Calculated properties

In experiments on Cu3Au (Pm-3m), the formation enthalpy is -29 kJ/mol (320 K). When auricupride (Cu3Au) is calculated with DFT (PBE), the E_f is -0.04 eV/atom.

We ran DFT (PBEsol) on L12 NbIr3 and found that its E_f is -0.63 eV/atom.

When Li2PdPt (P-6m2) is calculated with DFT (PBE), the E_f is -0.53 eV/atom.

When ScInN2 (P4/mmm) is calculated with PET-MAD-S 1.6 (machine-learned potential), the E_f is -1.05 eV/atom.

We ran r²SCAN+U on Na2CoGeO4 (P2/c) and found that its E_f is -1.80 eV/atom.

When YCuTeSe (P3m1) is calculated with DFT (r2SCAN), the E_f is -1.25 eV/atom.

We ran DFT (r2SCAN) on LiGe (lithium germanide) (I4_1/amd) and found that its E_f is -0.26 eV/atom.

We ran DFT (r2SCAN) on Tc2C (technetium carbide) (P-31m) and found that its E_f is 0.09 eV/atom.

We ran DFT (r2SCAN) on SbAuPdSn (P3m1) and found that its E_f is -0.28 eV/atom.

We ran DFT (r2SCAN) on intermetallic RhCuZn2 (I4/mmm) and found that its E_f is -0.32 eV/atom.

When Li4Au2BiSb (lithium gold bismuth antimonide) (Amm2) is calculated with DFT (r2SCAN), the E_f is -0.51 eV/atom.

When CaNiGe2 (Cmcm) is calculated with DFT (r2SCAN), the E_f is -0.57 eV/atom.

We ran DFT (PBEsol) on SrMgF4 (strontium magnesium fluoride) (P4/mmm) and found that its E_f is -3.58 eV/atom.

We ran r²SCAN+rVV10 on (NO2F)(ClF5) (Cm) and found that its E_f is -0.64 eV/atom.

When intermetallic NiIr4Cu4Zn (P4/n) (nonmagnetic calculation) is calculated with DFT (PBE), the E_f is 0.01 eV/atom.

We ran DFT (r2SCAN) on KLa2NbO6 (potassium lanthanum niobium oxide) (P-31m) (nonmagnetic calculation) and found that its E_f is -3.10 eV/atom.